DFT results

silver indium telluride (AgInTe₂) (Pmc2₁) was studied in r2SCAN with spin-orbit coupling, where its VB-edge spin splitting Δ_v from r2SCAN equals 1 meV, its valence-band-edge Rashba constant calculated with r²SCAN equals 0.29 eV Å, its uniaxial share of the spin texture around the valence band maximum, calculated with r2SCAN equals 99 %, its overall single-axis fraction of the VBM spin texture (r2SCAN) equals 97 % and its spin splitting at the bottom of the conduction band with the r2SCAN meta-GGA equals 1 meV.
Experimentally, K (Im-3m) has a C11 of 3.7 GPa (300 K), a C12 of 3.14 GPa (A2, single crystal, 298 K, adiabatic) and a C44 of 1.9 GPa (bcc, 298 K). Within PET-OMAD-S (machine-learned potential), potassium (K) (Im3̄m) is found to have an elastic constant C11 of 1.29 GPa, an elastic constant C12 of 6.16 GPa and an elastic constant C44 of 3.12 GPa.
KOsO2(OH)2 (P21) was studied in DFT (r2SCAN), where its density equals 5.93 g cm⁻³, its energy relative to the most stable decomposition products equals 99 meV per atom and its cohesive energy equals 4.34 eV per atom.
Within PET-OMAD-S (machine-learned potential), NbTaAl2 (I4/mmm) (remark: without LO-TO splitting) is found to have a highest-frequency Γ mode without LO–TO splitting of 317 cm^-1.
Within r2SCAN+U, O2-lithium cobalt oxide is found to have a harmonic C_V per unit volume at 298 K from r2SCAN with a Hubbard U correction of 3.57 MJ/(m³·K).
Within rev-vdW-DF2, TaSeS (P3m1) is found to have a density of 7.80 g cm⁻³, an energy relative to the most stable decomposition products of 5 meV per atom and an electronic density of states at the Fermi level N(E_F) of 0.88 per eV per atom.
UTeO₆ (R3̄) was studied in DFT (r2SCAN), where its average volume per atom equals 15 Å³/atom.
RbSe3Cl (R3m) was studied in DFT (r2SCAN), where its average volume per atom equals 34 Å³/atom.